HSE06@PBE run on GeBiSbTe4, nanosheet finished: calculated min. direct gap = 0.964 eV
PBEsol run on B2 AuZn (space group Pm-3m, no. 221) (remark: doubtful) finished: average Fermi velocity = 16.05 10⁵ m/s
r2SCAN run on Lu2Cu3Al (space group P63/mmc, no. 194) finished: calculated Eg = 0.0 eV
HSE06 run on MgZrN2 (space group I41/amd) finished: calculated Eg = 1.6 eV
r2SCAN+rVV10 run on LiPd2Sn (space group Fm-3m, no. 225) finished: N(E) within ~0.2 eV of EF = 0.376 states/eV per atom, average Fermi velocity = 9.195 10⁵ m/s
PBEsol run on TiTc2Al2 (space group I4/mmm, no. 139) finished: V/N = 14 Å³/atom
PBE run on Ba2GeS4 (space group Ama2, no. 40) finished: D_calc = 3.79 g/cm³, signed distance to the hull of all other phases (positive above) = 28 meV/atom, cohesive energy Ec = 4.28 eV per atom; vs experimental value: Ba2GeS4 (orthorhombic, Pnma): density = 4.15 g/cm³
the Bethe-Salpeter equation (on r2SCAN's bands) run on Rb4O(CN2) (space group C2/m) finished: Bethe-Salpeter binding energy Eb of the first singlet exciton = 0.825 eV, energy of the first bright exciton relative to the lowest singlet exciton = 0.000 meV, energy difference ΔE between the first non-dark singlet state and the lowest singlet state = 0.000 meV, total oscillator strength of the first bright excitonic transition = 0.20 per nm³, polarization-maximized oscillator strength of the lowest bright excitonic transition = 0.6 per nm³, exciton singlet–triplet splitting = 104.2 meV
PBE run on hcp La (space group P63/mmc) finished: V/N = 40 Å³/atom; vs experimental value: La (Fm-3m): volume = 37.13 Å³/atom (diffraction)
GW (G₀W₀@r2SCAN) run on BaTaO2N (space group Ima2), start: r²SCAN finished: calculated Eg = 2.5 eV; vs experimental value: BaTaO2N (perovskite, Pm-3m): optical gap = 1.9 eV (powder, 298 K, diffuse reflectance onset)
r2SCAN, of the electrons alone, at long wavelengths run on KNb(BO3)2 (space group R-3, no. 148) finished: refractive index anisotropy (Δn) = 0.319, RI = 1.865
r2SCAN run on Cs2CuO2 (space group Ibam, no. 72) finished: V/N = 23 Å³/atom; vs experimental value: Cs2CuO2 (I4/mmm): volume = 23.03 Å³/atom (diffraction)
HSE06 run on RbAuO2 (space group Cmcm, no. 63) finished: calculated Eg = 3.4 eV
r2SCAN+rVV10 run on Mg2HgIn2 (space group I4/mmm, no. 139) finished: V/N = 22 Å³/atom
PBE run on ScHfFe3Ir (space group P63mc) finished: D_calc = 11.07 g/cm³, signed distance to the hull of all other phases (positive above) = 18 meV/atom, cohesive energy Ec = 5.93 eV per atom, electronic DOS g(EF) = 0.69 per eV per atom
PBE+D3 run on LiF, P = 1.5 GPa finished: calculated min. direct gap = 9.234 eV; vs experimental value: LiF (Fm-3m) at ambient pressure: band gap = 13.7 eV (single crystal, optical absorption)
r2SCAN run on alpha-SnWO4 finished: D_calc = 7.36 g/cm³, cohesive energy Ec = 5.79 eV per atom
PBEsol run on bcc V, uniaxially strained by +1.5% along [001], zero transverse strain finished: average nearest-neighbour interatomic distance = 2.576 Å, shortest V nearest-neighbour distance = 2.576 Å, longest V bond length in the first coordination shell = 2.576 Å
r2SCAN run on SrPtH4 (space group P4/mmm) finished: D_calc = 6.14 g/cm³, cohesive energy Ec = 3.27 eV per atom
r2SCAN run on Tl2MnS6 (space group R-3, no. 148) finished: signed distance to the hull of all other phases (positive above) = 35 meV/atom
r2SCAN run on NaAlP2S6 (space group Fdd2, no. 43) finished: V/N = 24 Å³/atom
HSE06@PBE run on β-Ga2O3 finished: calculated min. direct gap = 4.013 eV; vs experimental value: smallest direct gap = 4.9 eV (β, ARPES)
PBEsol run on InAl2P2Sb (space group I-4m2, no. 119) finished: E_form = -0.3 eV per atom
an optimally tuned hybrid (PBE-based, with a spin-orbit correction) run on SnP7 (space group R-3, no. 148) finished: min. direct gap minus Eg (optimally tuned hybrid DFT) = 0.00 eV
PBE run on Cs3GdCl6 (space group P21/c, no. 14) finished: V/N = 40 Å³/atom
LDA run on ordered Sn0.25Si0.75 (space group P-4m2, no. 115) finished: calculated Eg = 0.2 eV
HSE06 run on Cs2Ag3I7 (space group Pm, no. 6) finished: calculated lowest direct bandgap = 2.11 eV
PBEsol run on CuAl2 (space group P-3m1, no. 164) finished: intrinsic resistivity at 300 K = 6 μΩ cm; vs experimental value: CuAl2 (I4/mcm): resistivity = 6 μΩ cm
r2SCAN+rVV10 run on LiGaSi2N4 (space group Pmn21) finished: D_calc = 3.99 g/cm³, signed distance to the hull of all other phases (positive above) = 43 meV/atom, cohesive energy Ec = 5.35 eV per atom
PBEsol run on zinc-blende ZnS (space group F-43m), +0.75% uniaxial strain along [111] finished: bulk elastic modulus = 78 GPa; vs experimental value: unstrained ZnS (cubic, F-43m): bulk modulus = 77.1 GPa
LDA run on Li3Sb (space group Fm-3m), -0.8% biaxial strain in the (001) plane finished: harmonic mean of the directional hole effective masses = 0.273 m0, strain energy Es = 0.346 meV/atom, avg. in-plane stress (+ = tension) = -0.410 GPa
r2SCAN+rVV10 run on AcPbBi2 (space group P4/mmm, no. 123) finished: E_form = -0.6 eV per atom